Simulation summary

* LaAl(BO3)2 (R-3): GW (G0W0@r2SCAN) calculated bandgap 8.27 eV
* Y2WMoGe2C (Cm), +3% uniaxial strain along [001]: DFT (LDA) calculated bandgap 0.00 eV
* K4HgNp3O12 (Im-3m): DFT-HSE06 calculated bandgap 2.68 eV
* Ba2CaGa2P4 (C2/m): DFT-HSE06 calculated bandgap 0.85 eV
* LiO (P-6m2): r2SCAN0 calculated bandgap 5.27 eV [measured: LiO (P63/mmc): optical gap = 3.0 eV (powder, 295 K, UV/Vis diffuse reflectance)]
* La4SnPb3O4 (I4mm): DFT-HSE06 calculated bandgap 0.00 eV
* CoAs2 (P21/c): DFT-r2SCAN calculated bandgap 0.24 eV [measured: band gap = 0.35 eV (thermal gap, approximate)]
* K2Mn3V2O8(CO3) (P6_3/m): DFT-HSE06 calculated bandgap 3.34 eV
* CuAuInGaTe4 (I-4): DFT-HSE06 calculated bandgap 0.70 eV
* Li4SbN3 (Ibca): DFT-HSE06 calculated bandgap 2.93 eV
* Mg5MnCl12 (C2/m): DFT-HSE06 calculated bandgap 5.58 eV
* YCu2Ga2 (I4/mmm), fixed YZn2Ga2 cell: DFT-r2SCAN calculated bandgap 0.00 eV
* Rb2WBr4Cl2 (C2/m): DFT-HSE06 calculated bandgap 1.20 eV
* Mn5Si3O12 garnet: vdW-DF2 calculated bandgap 0.77 eV
* MoNi6In (P4/mmm): DFT-r2SCAN calculated bandgap 0.00 eV
* RbV3O8 (P2_1/m): DFT-HSE06 calculated bandgap 3.46 eV
* Ca2HfGeO6 (Cmc2_1): DFT-HSE06 calculated bandgap 5.35 eV
* Na2NiRhF8 (Cmmm): DFT-HSE06 calculated bandgap 1.48 eV
* SrBi2O6 (P-31m), single point on the r2SCAN geometry: DFT-HSE06 calculated bandgap 2.76 eV [measured: optical gap = 2.0 eV (diffuse reflectance)]
* C17H16O (P21): DFT-HSE06 calculated bandgap 4.14 eV
* Cu3AsS2.5Se1.5 (I-42m), chemically disordered alloy: DFT-HSE06 calculated bandgap 0.33 eV
* BaHf4S8 (R-3m): DFT-HSE06 calculated bandgap 0.00 eV
* Ti12Ga8N3 (R32), NSP calculation: DFT-r2SCAN calculated bandgap 0.00 eV
* C11H18Cl2N4OPdS (P-1): DFT-HSE06 calculated bandgap 4.66 eV